Computed values

| Crystal | Symmetry | System | Functional | Remark | Result | measured |
|---|---|---|---|---|---|---|
| Ba₂PrInSe₅ | Cmc2₁, orthorhombic | - | r2SCAN+rVV10 | 4f levels left out | convex hull distance ΔE_hull 0.0 meV atom⁻¹; mass density 5.58 g/cc | - |
| Tl₃Mg₂UTe₆ | C2/m, monoclinic | - | r2SCAN+rVV10 | - | VB1–VB2 splitting in the spin channel of the VBM 0.18 eV | - |
| Ti₄CuGaC₂ | P-6m2, hexagonal | - | r2SCAN meta-GGA | - | interband part of Im ε(ω) at a photon energy of 3 eV 15; interband part of Im ε(ω) at a photon energy of 5 eV 11 | - |
| V₃Cu₄ | I4/mmm, tetragonal | (001) facet | RPBE | on (001), next to Cu | dissociative adsorption barrier of gas-phase CO₂ (RPBE) 1.47 eV; DFT-RPBE transition state energy for dissociative chemisorption of CO₂ 1.47 eV; RPBE dissociative adsorption energy of CO₂ (adjacent fragments) 0.83 eV | - |
| Sr₃PtI₃ | P2₁/m, monoclinic | - | r2SCAN+rVV10 | - | heat of formation -1.50 eV/atom | - |
| interface between a-Al₂Ti₂O₇ and 4H-SiC | - | - | dielectric-dependent PBE0 | a learned potential made the glass | theoretical band-gap energy of the gate insulator 5.57 eV | - |
| WNi2RhPt | P21/m | - | r2SCAN meta-GGA | - | L* value 83; a* value 0.00; CIELAB yellow-blue coordinate b* -1; metric chroma C*ab 1 | - |
| NbV6Sn6 | P6/mmm | - | r2SCAN meta-GGA | - | niobium 4d density of states at the Fermi energy per eV per niobium atom 0.66; vanadium 3d density of states at the Fermi energy per eV per vanadium atom 0.68; tin 5s density of states at the Fermi energy per eV per tin atom 0.009; tin 5p density of states at the Fermi energy per eV per tin atom 0.070 | - |
| HgSc₂Se₄ | P-42m, tetragonal | using the HgGa₂Se₄ cell parameters | B1WC | - | theoretical direct gap Eg,dir 1.860 eV | - |
| La2Se3 | R-3c | - | r2SCAN+rVV10 | - | shortest La–Se bond length 2.97 Å | - |
| Ta2Cr3Si | P63/mmc | - | r2SCAN meta-GGA | - | modulus of elasticity in shear 146 GPa; Young's modulus 369 GPa | - |
| tetragonal perovskite PbTiO₃ | - | - | WC | - | volume per atom 12.4 Å3/atom | volume 12.68 Å³/atom (298 K, diffraction) |
| K₃ReClF₆ | P4/mbm, tetragonal | - | r2SCAN meta-GGA | - | shortest Re–F bond length 1.96 Å; shortest K–F bond length 2.86 Å; shortest K–Cl bond length 3.00 Å | - |
| CF5NS2 | P-1 | at 3 GPa | rVV10 | - | min. optical phonon freq. at Γ (imag. as negative) 56.38 cm^-1 | - |
| Ag5Al | P4/mmm | - | HSE06 hybrid DFT | without LO-TO splitting | maximum zone-center phonon frequency (no LO-TO splitting) 230 cm^-1 | - |
| Rb₂Ce₂PuS₆ | C2/m, monoclinic | - | r2SCAN+rVV10 | One compound that might be among its lowest competing phases, CePu2S5 (structure by analogy, space group Pna2_1, with 32 atoms in its primitive cell), went uncalculated, so the energy above the hull may be too low | convex hull distance ΔE_hull 23 meV atom⁻¹ | - |
| Al₂O₃ | R3m, rhombohedral | temperature: 300, grain: 1 | HSE06 hybrid DFT | - | κph at 300 K along the most thermally conductive direction, from the BTE at the HSE06 level 17.35 W m-1 K-1; mean lattice contribution to the thermal conductivity at 300 K with all elements monoisotopic (Boltzmann equation, HSE06) 16.89 W m-1 K-1; Γ_4ph/Γ_total of heat-carrying modes (300 K, BTE, HSE06) 5.7 %; Λ50 at 300 K (phonon BTE, HSE06) 16.3 nm; phonon thermal conductivity along a at 300 K from the BTE with HSE06 force constants 16.64 W m-1 K-1; κL along b at 300 K (BTE, HSE06) 16.64 W m-1 K-1 | Al2O3 (corundum, R-3c): thermal conductivity 0.3 W/(cm K) (in the basal plane, 298 K) |
| MoZn₂Al | P4/mmm, tetragonal | under +3% shear between [100] and [001] | HISS | without LO-TO splitting | maximum zone-center phonon frequency (no LO-TO splitting) 342 cm^-1 | - |
| RbInUBr6 | P-31c | - | r2SCAN+U | - | μ0M 0.061 T | - |
| Na₂CdSnS₄ | Pmn2₁, orthorhombic | - | r2SCAN+rVV10 | - | mass density 3.17 g/cc; energy relative to competing phases 58 meV atom⁻¹; crystal binding energy relative to isolated atoms 3.35 eV/atom | - |
| NH₄YbP₂O₇ | P2₁/c, monoclinic | - | r2SCAN meta-GGA | - | local magnetic moment on Yb 0.95 Bohr magnetons | - |
| NbV₂W₃ | C2/m, monoclinic | - | r2SCAN meta-GGA | - | density of states at the Fermi energy 0.78 per eV per atom | - |
| Ba2Ir2Sn2N | C2/m | - | r2SCAN meta-GGA | - | average Bader charge of Ba 1.32 e; average Bader charge of Ir -0.83 e; average Bader charge of Sn 0.09 e; average Bader charge of N -1.14 e | - |
| anti-rutile Ti₂N | - | +1.5% uniaxial deformation along [110] | PET-OMat-S (machine-learned potential) | - | min. optical phonon freq. at Γ (imag. as negative) 115.0 cm^-1 | - |